Task: estimate the r2SCAN+rVV10 result for barium zirconium trisulfide [C2/m, #12].
Answer: elastic stiffness C46 0.5 GPa

Q: What does r2SCAN+rVV10 give for the (10-12) surface of BaSrAg2P2 [P-3m1] (ending in P over Ag, from the bulk band edges)?
A: The surface ionization potential is 2.95 eV.

Task: estimate the r2SCAN+rVV10 result for NaLiNbBr6 [P-31c, #163].
Answer: net magnetic moment μ 0.11 μB/atom

Q: What does DFT (r2SCAN) give for Gd2C [R-3m]?
A: The C12 is 37.05 GPa, the C13 is 19.05 GPa, the C33 is 64.16 GPa, the C44 is 14.27 GPa, the maximum local spin moment is 7.176 Bohr magnetons and the polycrystalline Poisson's ratio ν (Hill average) is 0.270.

Task: estimate the DFT-PBEsol result for Sn3As2SeS5 [P1, #1] (ε_biax = +0.5% in the (010) plane).
Answer: lowest q = 0 optical phonon frequency ν_opt (minus sign if imaginary) 36.65 cm-1

Task: estimate the r2SCAN0 result for Be3Al2Si6O18 beryl.
Answer: total (electronic + ionic) dielectric constant 5.1
As measured, Be3Al2Si6O18 (P6/mcc) has a static permittivity of 6.31 (beryl, at about 100 Hz, electrostatic force method).

Task: estimate the DFT (r2SCAN) result for the (210) face of pyrite-type zinc dioxide (terminated by a half layer of O, with a half layer of Zn, a half layer of O, a half layer of O, a half layer of Zn, a half layer of O and O beneath, from the bulk band edges).
Answer: surface ionization potential 5.57 eV

Task: estimate the optB88-vdW result for CdI2-type silicon(IV) sulfide (+2.25% [11-20] uniaxial strain) (remark: without LO-TO splitting).
Answer: highest-frequency Γ mode without LO–TO splitting 542 cm-1
Experimentally, unstrained SiS2 (bulk chain structure of edge-sharing tetrahedra, Ibam) has a highest zone-centre phonon of 630 cm⁻¹ (Raman).

Task: estimate the DFT (r2SCAN) result for SrMg [C2/m, #12].
Answer: unscreened Drude ħω_p 4.01 eV, smallest principal value of unscreened ħω_p 3.63 eV, ħω of the lowest plasmon 8.79 eV, −Re(ε)/Im(ε) at a wavelength of 633 nm 1.3, total solar absorptance of an opaque surface 30 % and daylight transmittance of a 10 nm film 48 %

Q: What does DFT (r2SCAN) give for ziesite (copper divanadate)?
A: The elastic stiffness C44 is 59.2 GPa, the elastic stiffness C55 is 37.7 GPa, the elastic stiffness C66 is 17.6 GPa, the elastic stiffness C15 is -4.1 GPa, the elastic stiffness C25 is -12.9 GPa and the elastic stiffness C35 is -40.9 GPa.

Q: What does DFT-PBEsol give for TiAl [P-6m2] (remark: without LO-TO splitting)?
A: The highest-frequency Γ mode without LO–TO splitting is 345 cm-1.

Q: What does DFT (r2SCAN) give for spinel CuIn5S8?
A: The largest longitudinal component of the piezoelectric stress tensor in any direction is 0.04 C/m2, the maximum longitudinal piezoelectric strain coefficient is 0.5 pC/N, the largest shear component of the piezoelectric strain tensor is 0.9 pC/N, the hydrostatic piezoelectric strain coefficient (magnitude) is 0.0 pC/N, the effective g_33 along the optimum direction is 4.4 mV m/N and the maximum thickness-mode electromechanical coupling coefficient k_t² is 0.0 %.

Task: estimate the r2SCAN+rVV10 shifted to the HSE06 gap result for delta-CsPbI3 [Pnma].
Answer: refractive index n along [100] at λ = 589 nm 2.30, index of refraction for b-polarized light (589 nm) 2.37 and refractive index for 589 nm light polarised parallel to the c-axis 2.32
In the lab, CsPbI3 (phase not stated) shows a refractive index of 2.46 (at 435 nm).

Task: estimate the r2SCAN shifted to the HSE06 gap result for KAgRe2O8 [C2/m, #12].
Answer: energy at which direct absorption first reaches 1 per micrometre 4.21 eV, computed absorption edge offset above E_g 0.08 eV, energy at which direct absorption first reaches 10 per micrometre 4.58 eV, α_dir(589 nm) 0.00 per μm and ideal PCE at 0.5 μm absorber thickness (direct transitions only) 0.0 %

Q: What does sX-LDA give for NaMoCl6 [R-3] (+2% uniaxial strain along [0001])?
A: The net magnetic moment μ is 0.12 μB/atom.

Task: estimate the r2SCAN+rVV10 with HSE06 band edges result for C on P's site in HgIn4P4S [R3m] (site 3a at 0 0 0.25, in the growth that favours it most).
Answer: formation energy at the VBM for charge state +1 3.79 eV, formation energy at the VBM for charge state 0 3.57 eV and formation energy at the VBM for charge state -1 3.60 eV

Q: What does hybrid DFT (HSE06) give for CaSnSiS4 [P21/m, #11]?
A: The ε_∞ is 6.16, the refractive index is 2.48, the birefringence magnitude is 0.277, the sub-bandgap reflectance is 0.181 and the electronic polarisability is 24.2 Å³ per formula unit.

Q: What does r2SCAN+rVV10 give for Rb2K2HgSb2 [R-3m]?
A: The electron occupation of the 5s subshell per antimony atom is 1.8, the centre of gravity of the occupied Sb 5s states with respect to the top of the valence band is -7.99 eV, the electron occupation of the 5p subshell per antimony atom is 4.6 and the centre of gravity of the occupied Sb 5p states with respect to the top of the valence band is -0.74 eV.

Q: What does DFT (r2SCAN) give for the (112) surface of Fe3CoAl4 [P4/mmm]?
A: The surface energy is 2.06 J m⁻².

Q: What does DFT (r2SCAN) give for Zr4Zn2O [C2/m, #12]?
A: The modulus of rigidity (G) is 72 GPa and the Young's modulus of elasticity is 182 GPa.

Task: estimate the DFT (r2SCAN) result for PbAs2O6 [P-31m, #162].
Answer: electron occupation of the 4p subshell per arsenic atom 1.2, centre of gravity of the occupied As 4p states with respect to the top of the valence band -6.10 eV, electron occupation of the 2p subshell per oxygen atom 4.9 and centre of gravity of the occupied O 2p states with respect to the top of the valence band -3.40 eV

Q: What does DFT (r2SCAN) give for the (001) face of Co3GaAl2 [P4/mmm, #123] (terminated by a half layer of Ga, with Co beneath)?
A: The work function φ is 4.52 eV.

Task: estimate the DFT-PBEsol result for neutral Pb_{i} in Pb4CdS5 [Immm, #71] (calculated in a cell of 30 atoms).
Answer: computed highest occupied to lowest unoccupied eigenvalue gap 0.135 eV

Task: estimate the DFT (r2SCAN) result for PrTc4Si2 [Cmmm, #65].
Answer: width of the spectral range with hyperbolic behavior 0.00 eV, C* value in CIELAB colour space 5, lightness in CIE L*a*b* colour space 77, redness (a*) 1, colour coordinate b* -4 and minimum plasma energy over polarizations 1.93 eV

Task: estimate the HSE06 with spin–orbit coupling result for electrons in Ga2TaSbO8 [Cmmm].
Answer: thermopower at 600 K for a doping level of 1e+18 cm⁻³ -603 μV/K, thermopower at 600 K for a doping level of 1e+19 cm⁻³ -406 μV/K, thermopower at 600 K for a doping level of 1e+20 cm⁻³ -222 μV/K and thermopower at 600 K for a doping level of 1e+21 cm⁻³ -81 μV/K

Task: estimate the r2SCAN+rVV10 with HSE06 band edges result for Cd_{Zn} in CdZnSe2 [P3m1, #156] (growth conditions giving the lowest defect formation energy) (remark: Its formation energy is below zero at every Fermi level, so either the crystal takes up this defect in bulk, or a competing phase that would limit it isn't listed).
Answer: formation energy with the Fermi level at midgap -0.11 eV

Task: estimate the r2SCAN+rVV10 with HSE06 band edges result for cubic NaBr(100) deposited on cubic MgSe(100).
Answer: valence band lineup (NaBr measured from MgSe) -1.62 eV and conduction band lineup (NaBr measured from MgSe) 1.18 eV

Task: estimate the r2SCAN with spin–orbit coupling result for holes in the valence band of dodecacalcium hepta-aluminate [I-4, #82] (remark: The holes are so heavy that they may hop rather than move in bands, which the calculation assumes).
Answer: (PF/τ)_max (300 K) 0.078 ×10¹⁰ W/(m K² s), (PF/τ)_max (600 K) 0.041 ×10¹⁰ W/(m K² s) and (PF/τ)_max (900 K) 0.028 ×10¹⁰ W/(m K² s)

Task: estimate the SevenNet-l3i5 (machine-learned potential) result for Ti2FeIrCo2Al2 [P-4m2, #115].
Answer: lowest q = 0 optical phonon frequency ν_opt (minus sign if imaginary) 94.71 cm-1

Q: What does r2SCAN+rVV10 give for a cubic YMg(100)/hexagonal Pd2Ge(10-10) junction?
A: The work of interfacial separation is 3.59 J m⁻², the minimum distance across the interface d_min is 2.74 angstrom and the Φ(YMg) − Φ(Pd2Ge) is -1.63 eV.

Q: What does DFT (r2SCAN) give for Ru2HfGa [P4/mmm, #123]?
A: The avg. Bader charge (Ru) is -0.95 e, the avg. Bader charge (Hf) is 1.62 e and the avg. Bader charge (Ga) is 0.28 e.

Q: What does DFT-PBEsol give for Cd3Mg3SSe5 [P3m1] (remark: without LO-TO splitting)?
A: The highest-frequency Γ mode without LO–TO splitting is 318 cm-1.